Computed values

PET-OMat-S (machine-learned potential) predicts that RhCuIn2 (P4/mmm) has a volume of 17 Å³ per atom.
PBEsol gives GaAl2PAs2 (I-4m2) a volume of 22 Å³ per atom.
Measurements on TiB2 (P6/mmm) find a volume of 8.55 Å³/atom (diffraction). PBEsol predicts that AlB2-type TiB2 has a volume of 8 Å³ per atom.
In the lab, Rb2S (Fm-3m) shows a volume of 37.31 Å³/atom (diffraction). PBE+D2 gives cubic Rb2S a volume of 38 Å³ per atom.
When Na2S (Fm-3m) is measured, the volume is 23.39 Å³/atom (diffraction). r²SCAN predicts that Na2S (R3m) has a volume of 22 Å³ per atom.
Experiment gives Li2CaGeO4 (I-42m) a volume of 10.89 Å³/atom (diffraction). MACE-MPA-0 (machine-learned potential) gives Li2CaGeO4 (I-42m) a volume of 11 Å³ per atom.
r2SCAN+rVV10 gives BaCrH3 (Pm-3m) a volume of 13 Å³ per atom.
PBEsol gives Sc2AgRh (P4/mmm) a volume of 18 Å³ per atom.
Experimentally, ScPt3 (Pm-3m) has a volume of 15.45 Å³/atom (diffraction). LDA predicts that L12 ScPt3 (Pm-3m) has a volume of 15 Å³ per atom.
Measurements on Sn (Fd-3m) find a volume of 34.19 Å³/atom (diffraction). PBEsol gives α-Sn (Fd-3m) a volume of 35 Å³ per atom.
r²SCAN gives Sr2Ga2B2O5(BO3)2 (C2) a volume of 11 Å³ per atom.
PBEsol predicts that B2 ScCd (Pm-3m) has a volume of 21 Å³ per atom.
Experiment gives SbTeI (C2/m) a volume of 34.63 Å³/atom (diffraction). r2SCAN+rVV10 predicts that SbTeI (Pnma) has a volume of 36 Å³ per atom.
LDA gives In2AlP2As (I-4m2) a volume of 24 Å³ per atom.
r2SCAN+U predicts that Mn3SbO6 (R3) has a volume of 11 Å³ per atom.
PBEsol gives ZrInN2 (P4/mmm) ((1,1) superlattice) a volume of 12 Å³ per atom.